Simulation summary

Within r2SCAN+U, BaCu2(PO4)2·H2O (P212121) is found to have a Vzz(Ba) of -6.34 ×10²¹ V/m², an asymmetry parameter of the electric field gradient at Ba of 0.62, a Ba quadrupolar coupling constant CQ (absolute value) of 36.2 MHz and a frequency of the uppermost Ba NQR line of 19.2 MHz.
a trigonal Sm2O2S(0001)/tetragonal Ga2Te5(100) stack was studied in r2SCAN+rVV10, where its work of interfacial separation equals 0.32 J/m², its shortest nearest-neighbour distance across the interface equals 3.23 angstrom and its interfacial dipole shift equals 0.11 eV.
K2CdSnS4 (potassium cadmium tin sulfide) (I-42m) (at p = 4.5 GPa) was studied in PBEsol, where its wavenumber of the lowest-lying optical phonon at the Brillouin zone centre (negative if imaginary) equals 70.07 1/cm, its mean electronic dielectric constant ε∞ equals 5.774, its direction-averaged n(0) equals 2.403 and its optical birefringence (extraordinary minus ordinary) equals 0.315.
the K-Na-Ca-Sn compound KNaCaSn (F-43m) was studied in PBEsol (remark: without LO-TO splitting), where its highest-frequency Γ mode without LO–TO splitting equals 152 1/cm.
A Fe-for-Zn substitution (Fe_Zn) in ZnTe (zinc telluride) (P6422) (site fraction 1/12) was studied in r2SCAN, where its ΔE_sub equals 1.23 eV.
Ho2S3 (holmium sulfide) (Pnma) was studied in r2SCAN shifted to the HSE06 gap, where its index of refraction for a-polarized light (589 nm) equals 2.91, its refractive index nb at 589 nm equals 2.89 and its c-axis refractive index at 589 nm equals 3.01.
Rb2VSe5 (rubidium vanadium selenide) (C2) was studied in r2SCAN+rVV10, where its average atomic basin volume of rubidium from Bader analysis equals 29.5 Å^3, its average atomic basin volume of vanadium from Bader analysis equals 11.0 Å^3 and its average atomic basin volume of selenium from Bader analysis equals 36.8 Å^3.
Sr2Ni4ZnAs3 (strontium nickel zinc arsenide) (P-4m2) was studied in r2SCAN, where its unscreened intraband plasma energy equals 3.78 eV, its minimum unscreened ħω_p over polarizations equals 2.88 eV, its lowest plasmon energy equals 15.28 eV, its Q_LSP (−ε′/ε″) at 633 nm equals 0.45, its solar-weighted absorptance of an optically thick sample equals 44 % and its VLT (10 nm film) equals 40 %.
Pb2CdBeSe4 (P3m1) was studied in HSE06, where its theoretical band-gap energy equals 1.11 eV.
LaAu (Pnma) was studied in PBE, where its unit-cell edge length a equals 7.642 angstrom, its b-axis lattice constant equals 4.899 angstrom and its lattice constant c equals 5.973 angstrom. Measurements on LaAu (Pnma) find a = 7.605 Å (single crystal, 295 K, single-crystal X-ray diffraction, on the paper's own axes).
Within r2SCAN, the Ba-Fe-Ga compound BaFeGa3 (Pm-3m) is found to have a shear modulus G of 44.4 GPa, an E of 108 GPa, a Poisson's ratio of 0.21, a theoretical density of 6.29 g cm⁻³, a K of 62.3 GPa and a universal elastic anisotropy index of 1.4.
beta-NaFeO2-type GaLiSe2 (using the r²SCAN-relaxed structure) was studied in G0W0 from r2SCAN, where its theoretical Eg^dir equals 3.78 eV. In the lab, it shows a band gap of 3.65 eV (single crystal, 298 K).
Within r2SCAN, AlBaGeF (P4/nmm) (T = 300 K) is found to have an a-axis lattice thermal conductivity of 7.5 W/m-K, a LTC along the b-axis of 7.5 W/m-K and a κL,c of 2.9 W/m-K.
Within TPSSh, MgCu2GeTe4 (I-42m) (remark: doubtful) is found to have a theoretical Eg (direct) of 0.768 eV.
Within r2SCAN, the ordered Zr0.75Ti0.25Zn2(0001) surface (R3m) (Zr-terminated, with Zn beneath) is found to have a work function Φ of 3.55 eV.
Ba8Ag2Ga (C2/m) was studied in r2SCAN, where its net magnetization equals 0.02 μB per atom.
C6H16I2N2Pd (C2/c) was studied in r2SCAN+rVV10, where its distance to the convex hull equals 138 meV per atom, its E_coh equals 3.90 eV/atom, its theoretical density equals 2.75 g cm⁻³ and its E_form (SOC) equals -0.177 eV/atom.
FeMn3Ca2Sr2O12 (Pm) was studied in HSE06, where its theoretical Eg (one spin channel) equals 1.71 eV.
the La-Mg-Co compound La4Mg3Co (P4/mmm) was studied in r2SCAN + SOC, where its orbital moment of Co for c-axis magnetisation equals 0.067 Bohr magnetons and its m_orb(Co) for M ∥ a equals 0.063 Bohr magnetons.
Within r2SCAN, the Sc-Pd-Zn-Ga compound ScPd2ZnGa2 (P-3m1) is found to have a Vzz(Sc) of -1.74 ×10²¹ V/m², an asymmetry parameter of the electric field gradient at Sc of 0.00, a Sc quadrupolar coupling constant CQ (absolute value) of 9.25 MHz, a frequency of the uppermost Sc NQR line of 1.98 MHz, a Vzz(Pd) of 5.56 ×10²¹ V/m² and an asymmetry parameter of the electric field gradient at Pd of 0.00.
Within r2SCAN, RbHoO2 (rubidium holmium oxide) (R-3m) (remark: 4f levels left out) is found to have a theoretical band-gap energy of 4.11 eV.
Er2Co3Si5 (erbium cobalt silicide) (C2/c) was studied in r2SCAN, where its elastic tensor component C11 equals 292 GPa, its elastic tensor component C12 equals 116 GPa, its elastic tensor component C13 equals 71.5 GPa, its elastic tensor component C22 equals 263 GPa, its elastic tensor component C23 equals 96.6 GPa and its elastic tensor component C33 equals 259 GPa.
InAl2BiSb2 (Imm2) was studied in HSE06, where its theoretical Eg^dir equals 0.81 eV.
the Ti-Ni-Zn compound Ti2NiZn3 (P6/mmm) was studied in r2SCAN, where its width of the photon-energy range with hyperbolic dispersion equals 0.00 eV and its average interband contribution to Im(ε) in the 800–2500 nm range equals 37.
Nb3TiS4Se4 (P3m1) was studied in r2SCAN+D3(BJ), where its theoretical density equals 5.089 g cm⁻³, its mean distance to the closest neighbouring atom equals 2.507 angstrom, its unit-cell edge length a equals 3.404 angstrom, its lattice constant c equals 25.07 angstrom and its mean bond length between the Nb site and its 6 nearest neighbours equals 2.541 angstrom.
the Lu-Y-Cu compound LuY2Cu (P4/mmm) (constrained to the LaY2Cu lattice) was studied in r2SCAN, where its density of states within about 0.2 eV of the Fermi energy equals 1.451 states/eV per atom, its mean carrier speed at the Fermi energy equals 2.407 10⁵ m/s, its intraband plasma frequency ωp (isotropic average) equals 3.148 eV, its in-plane Drude plasma frequency equals 3.623 eV, its Drude plasma frequency for light polarized along c equals 1.864 eV and its direction-averaged ρλ equals 16.53 10⁻¹⁶ Ω m².
Mobile electrons in WO2F2 (Pmc21) was studied in r2SCAN + SOC, where its peak relaxation-time-normalized power factor at 300 K equals 9.7 ×10¹⁰ W/(m K² s), its peak relaxation-time-normalized power factor at 600 K equals 19 ×10¹⁰ W/(m K² s) and its peak relaxation-time-normalized power factor at 900 K equals 28 ×10¹⁰ W/(m K² s).
Na2RhNpSe4 (sodium rhodium neptunium selenide) (P2/m) was studied in r2SCAN, where its density-of-states mass of conduction electrons equals 1.1 m_0, its effective DOS Nc (T = 300 K) equals 2.9e+19 per cm³, its separation between the lowest conduction band and the next one of the same spin equals 0.01 eV, its hole effective mass mh* equals 3.2 m_0, its mdh* equals 5.4 m_0 and its hole effective density of states (Nv) at 300 K equals 3.1e+20 per cm³.
Mn5V4O12 (manganese vanadium oxide) (C2/c) was studied in r2SCAN+U, where its E_form equals -2.29 eV/atom.
Within HSE06, the (213) surface of DyPS4 (I41/acd) (ending in S (out of PS) over 2 S, S, 2 S, 2 Dy, P (out of PS) and P3S3, from the bulk band edges) (remark: 4f levels left out) is found to have a surface EA of 3.94 eV.
MgPTe3 (C2/m) was studied in r2SCAN + SOC (remark: The undoped crystal's own electrons and holes change the coefficient by 10 μV/K or more up to 10¹⁸ per cm³ at 900 K, and the second set's often at heavier doping and lower temperature too. Those values hang on the gap, and on giving electrons and holes the same relaxation time. r2SCAN usually makes a gap too narrow. HSE06 gives these bands a gap of 1.44 eV), where its Seebeck coefficient S of the undoped material in its most conductive direction at 600 K equals -225 μV K⁻¹, its Seebeck coefficient S of the undoped material in its most conductive direction at 900 K equals -230 μV K⁻¹, its intrinsic Seebeck coefficient along the second most conductive axis at 600 K equals -327 μV K⁻¹, its intrinsic Seebeck coefficient along the second most conductive axis at 900 K equals -273 μV K⁻¹, its Seebeck coeff. (intrinsic, 3rd most conductive direction, 600 K) equals -119 μV K⁻¹ and its Seebeck coeff. (intrinsic, 3rd most conductive direction, 900 K) equals -84 μV K⁻¹.
TlFeF3 (thallium iron fluoride) (Cmmm) was studied in r2SCAN+U, where its E_form equals -2.31 eV/atom.